r2SCAN+U run on monoclinic Mo₃Cu₂YbO₁₂ (space group P2₁/m, #11) (remark: One compound that might be among its lowest competing phases, YbCuMo2O8 (from the Materials Project, space group Pbca, with 96 atoms in its primitive cell), went uncalculated, so the energy above the hull may be too low) finished: energy above the convex hull = 0.0 meV/atom
r2SCAN+U run on La4CoO8 (space group C2/c) finished: energy above the convex hull = 63 meV/atom, theoretical density = 6.79 g cm⁻³
r2SCAN+rVV10 run on monoclinic NpCaBr₆ (space group C2/m, #12) finished: energy above the convex hull = 1 meV/atom, atomization energy per atom = 3.86 eV per atom, theoretical density = 4.62 g cm⁻³, formation energy with SOC = -1.855 eV per atom
r2SCAN+rVV10 run on NbO(N2H6)F5·H2O (space group Pnma) finished: energy above the convex hull = 68 meV/atom, atomization energy per atom = 4.13 eV per atom, theoretical density = 2.79 g cm⁻³